α-FeSi2 on InGaP2(001) was studied in r²SCAN with HSE06 band edges (remark: this method failed a lab check: a barrier's change between two contacts on one III–V crystal; this method failed a lab check: a barrier's change between two nitrides or other such compounds on Si or Ge), where its electron injection barrier equals 0.96 eV and its hole injection barrier equals 0.77 eV. Within r2SCAN, a random alloy of CrNbB3 [Cmcm] is found to have a mean nearest-neighbour Cr–B distance of 2.34 angstrom and a mean nearest-neighbour Nb–B distance of 2.39 angstrom. Within r²SCAN+rVV10, Ca2Os2I [P63/mmc] is found to have an unscreened Drude plasma frequency ħω_p of 2.25 eV, a smallest principal Drude plasma energy ħω_p of 0.12 eV, a ħω of the lowest plasmon of 14.59 eV, an opaque-surface solar absorptance α<sub>sol</sub> of 61 %, a visible transmittance T<sub>vis</sub> at a film thickness of 10 nm of 57 % and a hyperbolic bandwidth of 0.00 eV. Within PBEsol, face-centered cubic Pd is found to have a volume per atom of 15 Å^3/atom. In the lab, it shows a volume of 14.71 Å³/atom (diffraction).